La2Zn3Al6 in P-62m by isotropic Eliashberg theory in r²SCAN -> superconducting Tc within the isotropic approximation to Eliashberg theory 0.0 K
PrAu2Al2 in P4/nmm by r2SCAN -> avg. Bader vol. (Pr) 21.1 Å3, avg. Bader vol. (Au) 31.6 Å3, avg. Bader vol. (Al) 8.8 Å3
BaSrPdAl in R3m by PBEsol -> cell volume per atom 34.9 Å³/atom
HfTi4N4 in I4/m, neutral Ti-site vacancy (V_Ti), 36-atom supercell, referenced to the pure elements by HSE06 (remark: doubtful: it includes the strain energy of another functional's geometry) -> ΔEf 3.24 eV
stannite Cu2HgSnSe4 in I-42m, +0.5% uniaxial strain along [110] by PBEsol -> cell volume per atom 24.2 Å³/atom; vs experiment: unstrained Cu2HgSnSe4 (I-42m): volume = 24.25 Å³/atom (diffraction)
Ti4V9Al11 in Cmmm by r2SCAN -> Ti 3d PDOS per atom integrated over occupied states 3.0, mean energy of the filled titanium 3d states measured from the Fermi level -1.47 eV, V 3d PDOS per atom integrated over occupied states 4.0, mean energy of the filled vanadium 3d states measured from the Fermi level -1.81 eV, Al 3p PDOS per atom integrated over occupied states 2.4, mean energy of the filled aluminum 3p states measured from the Fermi level -3.51 eV
MgPd2In in P4/mmm by r2SCAN -> Pd quadrupolar coupling magnitude 26.9 MHz, highest nuclear quadrupole resonance frequency of palladium 7.98 MHz, electric field gradient Vzz at In 3.51 ×10²¹ V/m², In quadrupolar asymmetry parameter ηQ 0.00, In quadrupolar coupling magnitude 65.5 MHz, highest nuclear quadrupole resonance frequency of indium 10.9 MHz
Tb3Cu3Sb4 in I-43d, interstitial Tb, in the growth that favours it most by r²SCAN with HSE06 band edges -> E_f(q = +3, EF = E_VBM) 4.91 eV, E_f(q = +2, EF = E_VBM) 5.34 eV
Sr3In2P4 in C2/c by r²SCAN+rVV10 -> mh* (17° from c*) 0.23 m_0, hole effective mass at 17 degrees from the crystallographic a direction 0.67 m_0, effective mass of holes in the b direction 0.78 m_0
ZnAl3 in Pm-3m by r2SCAN -> enthalpy of formation 0.04 eV/atom
Ba2Pt3SbO12 in R-3m by r2SCAN -> PDOS(EF) of barium 5d orbitals per eV per atom of Ba 0.041, PDOS(EF) of platinum 5d orbitals per eV per atom of Pt 0.52, PDOS(EF) of antimony 5s orbitals per eV per atom of Sb 0.003, PDOS(EF) of antimony 5p orbitals per eV per atom of Sb 0.017, PDOS(EF) of oxygen 2p orbitals per eV per atom of O 0.28
K2AgAuZrTe4 in C222 by HSE06 -> cell volume per atom 34.0 Å³/atom